Calculated properties

Crystal, Symmetry, System, Method, Average volume per atom [Å³/atom], observed
Au2CuAgS8, No. 3, -, HSE06, 20, -
CdI2-type HfTe2, -, -, r2SCAN+rVV10, 31, -
Na2PdH2, No. 139, -, r²SCAN, 14, -
ZnCr2Se4, No. 227, -, r²SCAN, 21, -
B8P5Sb3, No. 6, -, r²SCAN, 14, -
hcp Ga, -, -, PBEsol, 18, "Ga (Cmcm): volume = 18.63 Å³/atom (220 K, diffraction)"
Sc4SnSbN2, No. 187, -, r²SCAN, 17, -
Na2BaBi2, R-3m, -, HSE06+D3, 32, -
ordered IrRhZnAl0.75In0.25, No. 111, -, PET-OMAD-S (machine-learned potential), 14, -
NbWMoMn, F-43m, -, r²SCAN, 15, -
Pd3FePt4, P4/mmm, -, PET-OMat-S (machine-learned potential), 15, -
Zn2PtO4, Imma, Imma order with 62% unlike pairs, PBEsol, 11, -
ordered Ga0.8Al0.2, No. 87, -, PBEsol, 17, -
Mg2PtCu3, No. 166, -, MACE-MPA-0 (machine-learned potential), 15, -
GdMoN3, No. 15, -, r²SCAN, 15, -
Rb5LaMo4O16, No. 10, -, r²SCAN, 18, -